Computed values

At the PBEsol+DMFT level, Cs2NiRhS4 (P2/c) (-1% uniaxial strain along [010]) shows an electronic specific heat coefficient of 32.672 mJ/(mol K²).
According to PBEsol+DMFT, the (100) surface of TbCo2B2 (I4/mmm) (3.5 Å film) (remark: not the ground state) has an electronic specific heat coefficient of 25.865 mJ/(mol K²).
At the PBEsol+DMFT level, KNi2Se2 (I4/mmm, tetragonal) (remark: doubtful: differences from other cells or methods may come from unequal k-meshes, smearings or other settings) shows an electronic specific heat coefficient of 19.490 mJ/(mol K²). Measurements on it find a Sommerfeld coefficient of 44 mJ/(mol K²) (with a mass enhanced only at low temperatures, from 2 to 10 K, by heat capacity, on a powder).
At the PBEsol+DMFT level, Pd2Pt2Al (I4/mmm, tetragonal) shows an electronic specific heat coefficient of 11.830 mJ/(mol K²).
According to PBEsol+DMFT, MnFe (C2/m, monoclinic) has an electronic specific heat coefficient of 8.132 mJ/(mol K²).
At the PBEsol+DMFT level, W2V2STe7 (P3m1, trigonal) (-1% biaxial strain in the (0001) plane) shows an electronic specific heat coefficient of 40.38 mJ/(mol K²).
According to PBEsol+DMFT, VHf4S4Se6 (P3m1, trigonal) has an electronic specific heat coefficient of 69.06 mJ/(mol K²).
At the PBEsol+DMFT level, TiWPtAl3 (Amm2, orthorhombic) shows an electronic specific heat coefficient of 4.026 mJ/(mol K²).